Computed values

r²SCAN+U run on CaBiVO5 in Pbca finished: volume per atom = 14.8 Å3/atom [measured: volume = 14.78 Å³/atom (diffraction)]
r²SCAN+rVV10 and r²SCAN run on CsNdS2 in P6_3/mmc, hexagonal finished: strongest infrared line wavenumber = 167 cm⁻¹, I_IR of the strongest band = 1213 km/mol, total integrated IR intensity = 1549 km/mol, ω_LO,max = 283 cm⁻¹
r²SCAN+D3 run on hexagonal Mn3Ge finished: volume per atom = 13.3 Å3/atom
r²SCAN run on Na3LiF4 in Cmmm finished: electron band mass = 0.63 m₀
r²SCAN with spin–orbit coupling run on CoNi3Rh3 in P6_3/m, hexagonal finished: μ_orb of Co (spins ∥ c) = 0.090 μB, μ_orb of Ni (spins ∥ c) = 0.056 μB, orbital moment of Ni for a-axis magnetisation = 0.056 μB
r²SCAN+rVV10 run on La2WTe6O18 in P3c1 finished: electron band mass = 0.94 m₀
HSE06 run on Si2CGe in C2, monoclinic, (100) surface plane, t_film = 17.2 Å finished: calculated lowest direct band-gap energy E_dir = 0.986 eV
r²SCAN shifted to the HSE06 gap run on Cm2PoO2 in I4/mmm finished: calculated blueshift of the absorption onset from the bandgap = 0.51 eV, direct absorption edge (α = 10 μm⁻¹) = 2.49 eV, direct-transition absorption coefficient α(589 nm) = 4.9 per μm, ideal PCE at 0.5 μm absorber thickness (direct transitions only) = 16.8 %
r²SCAN run on La3Pd2Al9 in Imm2, orthorhombic, V_Pd[0], in the palladium-rich limit finished: ΔE_f = 2.59 eV
r²SCAN run on PtZn2 in Cmcm, orthorhombic finished: L* value = 82, redness (a*) = 2, colour coordinate b* = 13, C*_ab = 13
r²SCAN+rVV10 shifted to the HSE06 gap run on C11H14O3S2 in P21 finished: n(589 nm) at 37° from the a axis = 1.63, refractive index n along [010] at λ = 589 nm = 1.82, n(589 nm) at 20° from c = 1.90
r²SCAN+rVV10 run on C6H18CoHgN4S5Sb2 in P-1, triclinic finished: electron band mass = 39.00 m₀
r²SCAN with spin–orbit coupling run on CsGa3 in I-4m2, electrons (remark: The undoped crystal's own electrons and holes change the coefficient by 10 μV/K or more up to 10¹⁹ per cm³ at 600 K and up to 10²⁰ at 900 K, and the second set's often at heavier doping and lower temperature too. Those values, of which some even have their sign reversed, hang on the gap, and on giving electrons and holes the same relaxation time. r2SCAN usually makes a gap too narrow. HSE06 gives these bands a gap of 0.43 eV) finished: thermoelectric power at 300 K and a carrier density of 1e+18 cm⁻³ = -424 μV K⁻¹, thermoelectric power at 300 K and a carrier density of 1e+19 cm⁻³ = -242 μV K⁻¹, thermoelectric power at 300 K and a carrier density of 1e+20 cm⁻³ = -100 μV K⁻¹, thermoelectric power at 300 K and a carrier density of 1e+21 cm⁻³ = -32 μV K⁻¹
r²SCAN+rVV10 run on C8H24N7Ta in C2/m, monoclinic finished: electron band mass = 38.00 m₀
r²SCAN+rVV10 run on Cd4AlPTe4 in P2_1, monoclinic finished: formation energy per atom = -0.50 eV per atom
r²SCAN run on KBO2 (potassium metaborate) in R-3c, rhombohedral finished: single-axis rms displacement u_rms (K, 0 K) = 0.060 Å, single-axis rms displacement u_rms (B, 0 K) = 0.059 Å, single-axis rms displacement u_rms (O, 0 K) = 0.067 Å